- hexagonal ThHg3 (P6_3/mmc, No. 194): r²SCAN Th 6d partial density of states at the Fermi level per eV per Th atom 1.00, Th 5f partial density of states at the Fermi level per eV per Th atom 0.34, Hg 5d partial density of states at the Fermi level per eV per Hg atom 0.023
- Dy4RhIn (F-43m): r²SCAN imaginary part of the dielectric constant due to interband transitions at 3 eV 13, imaginary part of the dielectric constant due to interband transitions at 5 eV 7.4
- trigonal Ca2Bi2Se5 (P-3m1, No. 164), Pb substituting for Bi (PbBi), defect formation energy minimized over growth conditions: r2SCAN+rVV10 with HSE06 band edges (remark: further charges may be stable) formation energy ΔEf with the Fermi level at the center of the bandgap 0.07 eV
- orthorhombic Cs2HfS3 (Cmcm, No. 63): r2SCAN+rVV10 electron density-of-states effective mass 1.5 m_0, CB effective density of states at 300 K 4.6e+19 cm⁻³, ΔE to next CB 0.83 eV, hole mass 0.73 m_0, density-of-states mass md* for holes 2.1 m_0, effective density of states in the valence band at 300 K 7.7e+19 cm⁻³
- TlAgS (Pnma), electrons: HSE06 + SOC thermoelectric power (TEP) at 900 K with doping of 1e+18 per cubic centimetre -520 μV/K, thermoelectric power (TEP) at 900 K with doping of 1e+19 per cubic centimetre -345 μV/K, thermoelectric power (TEP) at 900 K with doping of 1e+20 per cubic centimetre -165 μV/K, thermoelectric power (TEP) at 900 K with doping of 1e+21 per cubic centimetre -93 μV/K
- tetragonal Li2SrCoO4 (I-42m, No. 121): r2SCAN+U me* in the ab plane 3.1 m_0, effective mass of electrons along the crystallographic c axis 4.8 m_0
- rhombohedral AuNiTe2 (R-3m, No. 166), keeping the AgNiTe2 lattice: PBEsol ρ0λ within the basal plane 8.101 10⁻¹⁶ Ω m², ρλ figure of merit for c-axis transport 12.03 10⁻¹⁶ Ω m²
- monoclinic K2CdCrCl6 (P2_1/c, No. 14): r2SCAN+U+rVV10 distance to the convex hull 25 meV/atom, density ρ 3.02 g/cm³
- triclinic C18H16AuCl2N2P (P-1, No. 2): r2SCAN+rVV10 cell volume per atom 11.0 Å³/atom
- hexagonal La2CoSi3 (P6/mmm, No. 191): r²SCAN D(EF) 0.51 per eV per atom
- Sr2WO5 (Pnma), electrons: HSE06 + SOC thermoelectric power (TEP) at 900 K with doping of 1e+18 per cubic centimetre -742 μV/K, thermoelectric power (TEP) at 900 K with doping of 1e+19 per cubic centimetre -544 μV/K, thermoelectric power (TEP) at 900 K with doping of 1e+20 per cubic centimetre -344 μV/K, thermoelectric power (TEP) at 900 K with doping of 1e+21 per cubic centimetre -138 μV/K
- alpha-NaFeO2-type SrHfN2, hole transport: r2SCAN + SOC (remark: The undoped crystal's own electrons and holes change the coefficient by 10 μV/K or more up to 10¹⁸ per cm³ at 600 K and up to 10¹⁹ at 900 K, and the second set's often at heavier doping and lower temperature too. Those values, of which some even have their sign reversed, hang on the gap, and on giving electrons and holes the same relaxation time. r2SCAN usually makes a gap too narrow. HSE06 gives these bands a gap of 1.13 eV) (PF/τ)_max (300 K, abs(S) ≥ 100 μV/K) 5.4 ×10¹⁰ W/(m K² s), (PF/τ)_max (600 K, abs(S) ≥ 100 μV/K) 28 ×10¹⁰ W/(m K² s)
- triclinic Rb2HgZn2Br6 (P-1, No. 2): r2SCAN+rVV10 ⟨V_Bader⟩(Rb) 29.2 Å3, ⟨V_Bader⟩(Hg) 43.9 Å3, ⟨V_Bader⟩(Zn) 13.4 Å3, ⟨V_Bader⟩(Br) 39.4 Å3
- tetragonal Cu2Mn2WTe6 (P-42_1m, No. 113): r2SCAN+rVV10 density ρ 6.37 g/cm³, decomposition energy (negative if stable) 43 meV/atom, cohesive energy (E_coh) 3.74 eV per atom
- Ba3Ge2B6O16 (P-1), at 300 K: r²SCAN frequency ω at which the normalized cumulative κL reaches 50% 56 cm-1, frequency ω at which the normalized cumulative κL reaches 90% 240 cm-1
- Pnma Ru2Si(001) deposited on P4_2/mnm SnO2(110): r2SCAN+rVV10 with HSE06 band edges (remark: this method failed a lab check: a barrier's change between two metals on one substrate) Schottky barrier height for electrons -0.23 eV, Schottky barrier height for holes 3.08 eV
- tetragonal HfPdCu (P4/mmm, No. 123): r²SCAN C33 299.4 GPa, C44 67.96 GPa, Poisson's ratio (Voigt–Reuss–Hill average) 0.335
- tetragonal InSn2Se4 (I-42d, No. 122): PET-MAD-S 1.6 (machine-learned potential) C11 64.74 GPa, C12 22.06 GPa, C13 21.16 GPa, C33 48.61 GPa, C44 -3.23 GPa
- monoclinic ZrSnSe3 (C2/m, No. 12): r2SCAN+rVV10 energy separation between the two highest valence bands 0.17 eV
- CsLiCdTeSe (C2221): SOGGA mean electronic dielectric constant ε∞ 5.796, orientationally averaged refractive index in the long-wavelength limit 2.408
- monoclinic ZrSeTe (P2_1/m, No. 11), freestanding sheet, thickness of 2 layers: rVV10 cleaving energy 0.40 J m⁻²
- trigonal Ni5AgIn9 (P31m, No. 157), neutral In vacancy defect (VIn) (next to 1 Ag, 6 In and 5 Ni), pure-element reservoirs, 30-atom supercell: SOGGA (remark: doubtful: it includes the strain energy of another functional's geometry) formation energy 2.01 eV
- rock-salt ScS (Fm-3m), compare: structure: PBEsol V0 (PBEsol) 17.04 Å³/atom, PBEsol formation energy -2.009 eV per atom; vs lab value: volume = 17.23 Å³/atom (diffraction), formation enthalpy = -413 kJ/mol (NaCl type, 298 K)
- cubic ScZrFeCo (F-43m, No. 216): r2SCAN + SOC orbital magnetic moment of cobalt with spins along c 0.044 Bohr magnetons, local orbital moment on Co for spin quantisation along the a axis 0.043 Bohr magnetons